{"formula": "BAlP2", "sg": "P-4m2", "xc": "DFT (PBE)", "hole mass (harmonic mean over directions) [m_e]": 0.320}
{"formula": "zinc telluride (ZnTe)", "case": "-3.6% biaxial strain in the (001) plane", "xc": "LAK", "hole mass (harmonic mean over directions) [m_e]": 0.237, "energy relative to the unstrained cell [meV/atom]": 19.69, "mean in-plane stress, positive in tension [GPa]": -2.612, "observed": "unstrained ZnTe (zincblende, F-43m): hole mass = 0.6 m_e"}
{"formula": "SrWS4", "sg": "I41/a", "xc": "DFT (PBEsol)", "hole mass (harmonic mean over directions) [m_e]": 1.270, "shear modulus (Hill average) [GPa]": 11.45, "Young's modulus (Hill average) [GPa]": 31.20, "elastic constant C11 [GPa]": 58.93, "elastic constant C12 [GPa]": 30.48}
{"formula": "zincblende ZnS", "sg": "F-43m", "case": "-1.5% biaxial strain in the (001) plane", "xc": "DFT (PBE)", "hole mass (harmonic mean over directions) [m_e]": 0.373, "energy relative to the unstrained cell [meV/atom]": 2.274, "mean in-plane stress, positive in tension [GPa]": -1.375, "observed": "unstrained ZnS (zincblende, F-43m): hole mass = 0.59 m_e (300 K)"}
{"formula": "scandium indium nitride (ScInN2)", "sg": "P-4m2", "xc": "revPBE", "hole mass (harmonic mean over directions) [m_e]": 1.126}
{"formula": "InAl3B4N8", "sg": "Pmm2", "xc": "PBE+D3(BJ)", "remark": "doubtful", "hole mass (harmonic mean over directions) [m_e]": 0.810}
{"formula": "cubic Na3Sb", "sg": "Fm-3m", "xc": "DFT (PBEsol)", "hole mass (harmonic mean over directions) [m_e]": 0.153, "shear modulus (Hill average) [GPa]": 11.87, "Young's modulus (Hill average) [GPa]": 30.35, "elastic constant C11 [GPa]": 27.08, "elastic constant C12 [GPa]": 20.80}
{"formula": "delafossite YCuO2", "sg": "R-3m", "xc": "DFT (PBEsol)", "remark": "doubtful", "hole mass (harmonic mean over directions) [m_e]": 1.609}
{"formula": "B1 LiH", "xc": "WC", "hole mass (harmonic mean over directions) [m_e]": 0.401}
{"formula": "Ge2SbBiTe5", "sg": "P3m1", "xc": "SCAN", "hole mass (harmonic mean over directions) [m_e]": 0.041}
{"formula": "Cu2O", "sg": "Pn-3m", "case": "-1.5% biaxial strain in the (001) plane, other dimensions held", "xc": "rev-vdW-DF2", "hole mass (harmonic mean over directions) [m_e]": 0.370, "energy relative to the unstrained cell [meV/atom]": 4.621, "mean in-plane stress, positive in tension [GPa]": -3.833, "observed": "unstrained Cu2O (cuprite, Pn-3m): hole mass = 0.58 m_e"}
{"formula": "layered Li2MnO3", "sg": "C2/m", "case": "-3% biaxial strain in the (001) plane", "xc": "DFT (LDA)", "remark": "doubtful", "hole mass (harmonic mean over directions) [m_e]": 4.610}
{"formula": "wurtzite AlP", "xc": "DFT (LDA)", "hole mass (harmonic mean over directions) [m_e]": 0.442}
{"formula": "gallium aluminum arsenide (Ga2AlAs3)", "sg": "I-4m2", "case": "+1.5% uniaxial strain along [100]", "xc": "DFT (r2SCAN)", "hole mass (harmonic mean over directions) [m_e]": 0.165, "energy relative to the unstrained cell [meV/atom]": 1.929, "uniaxial stress, positive in tension [GPa]": 1.786}
{"formula": "3C-SiC", "sg": "F-43m", "xc": "PBE+D2", "hole mass (harmonic mean over directions) [m_e]": 0.498, "observed": "hole mass = 0.45 m_e (3C)"}
{"formula": "NaH", "sg": "Fm-3m", "xc": "AM05", "hole mass (harmonic mean over directions) [m_e]": 1.343}